{"compound": "beta-selenium(IV) oxide", "system": "300 K", "method": "r2SCAN+rVV10", "lattice contribution to the thermal conductivity [W/mK]": 1.9, "lattice thermal conductivity without isotope scattering [W/mK]": 1.9, "lattice thermal conductivity κ_L for 100 nm grains [W/mK]": 1.7, "thermal diffusivity of the lattice [mm²/s]": 0.83, "C_V/V [MJ/(m³ K)]": 2.26, "C_v-weighted anharmonic phonon linewidth as % of frequency": 4.1}
{"compound": "SrZr6O2F22", "space_group": "P6_3mc, No. 186", "method": "r2SCAN shifted to the HSE06 gap", "n_o(589 nm)": 1.70, "c-axis refractive index at 589 nm": 1.65}
{"compound": "InBNP", "space_group": "R3m, No. 160", "system": "under 5 GPa", "method": "DFT (PBEsol)", "atomic volume [Å3/atom]": 13.3}
{"compound": "SrRh2IrGa4", "space_group": "R-3m, No. 166", "method": "DFT (r2SCAN)", "electric field gradient (EFG) V_zz at strontium nuclei [×10²¹ V/m²]": -0.56, "asymmetry parameter of the electric field gradient at Sr": 0.00, "absolute value of eQV_zz/h at the strontium nucleus [MHz]": 4.11, "highest nuclear quadrupole resonance frequency of strontium [MHz]": 0.685, "electric field gradient (EFG) V_zz at rhodium nuclei [×10²¹ V/m²]": -1.22, "asymmetry parameter of the electric field gradient at Rh": 0.00}
{"compound": "Lu2CdS4", "space_group": "I-42d, No. 122", "method": "hybrid DFT (HSE06)", "theoretical E_gap [eV]": 2.85, "experimental value": "Lu2CdS4 (Fd-3m): band gap 2.5 eV (powder, 300 K, optical)"}
{"compound": "Al4TiO8", "space_group": "C2/m, No. 12", "system": "vanadium substituting for Ti", "method": "r2SCAN with HSE06 band edges", "N_unpaired (q = +1)": 0.00, "N_unpaired (q = 0)": 1, "N_unpaired (q = -1)": 2}
{"compound": "Ba2ZnRhO6", "space_group": "Fm-3m, No. 225", "method": "r2SCAN and HSE06", "static relative permittivity": 32.3}
{"compound": "Cs2C9", "space_group": "P6/mmm, No. 191", "method": "hybrid DFT (HSE06)", "theoretical E_gap [eV]": 0.00}
{"compound": "Ag2Zn(SCN)4", "space_group": "C2/c, No. 15", "method": "DFT (r2SCAN)", "effective mass of holes at 19° to the c-axis [m_e]": 5.4, "valence-band hole effective mass at an angle of 19° to the reciprocal axis a* [m_e]": 5.8, "m_h* along b [m_e]": 16}
{"compound": "ScPtZn4", "space_group": "P6/mmm, No. 191", "method": "DFT (r2SCAN)", "optical dielectric constant (real part, 633 nm)": -8.6, "ε_2 at 633 nm": 17}
{"compound": "FeTiIrO6", "space_group": "P-31c, No. 163", "method": "r2SCAN+U", "density [g/cm³]": 6.92}
{"compound": "palladium diselenide", "space_group": "Pa-3, No. 205", "system": "Be_Pd, 1 of 16 replaced", "method": "hybrid DFT (HSE06)", "electronic density of states near the Fermi level (within about 0.4 eV) [states/eV per atom]": 0.427}
{"compound": "PdSn4/CdZnTe2(110)", "method": "r2SCAN with HSE06 band edges", "remark": "this method failed its lab check", "n-type Schottky barrier height [eV]": 0.72, "p-type Schottky barrier height [eV]": 0.76}
{"compound": "monoclinic indium orthotantalate", "system": "Sn_In, growth conditions giving the lowest defect formation energy", "method": "r2SCAN with HSE06 band edges", "formation energy E_f of the defect with charge +1 for a Fermi level at the top of the valence band [eV]": -3.35, "formation energy E_f of the defect with charge -1 for a Fermi level at the top of the valence band [eV]": 5.25}
{"compound": "Mg3Be4Te7", "space_group": "C2, No. 5", "system": "Li_Be", "method": "the study of a defect (r2SCAN, against HSE06's band edges, with one trapped carrier's self-interaction removed)", "ΔH_f of the defect at E_F = E_VBM + E_g/2 in its most favorable growth limit [eV]": -0.08}
{"compound": "Ge3Sn8C", "space_group": "P3m1, No. 156", "system": "-3% (0001) biaxial strain", "method": "DFT (r2SCAN)", "theoretical E_gap [eV]": 0.00}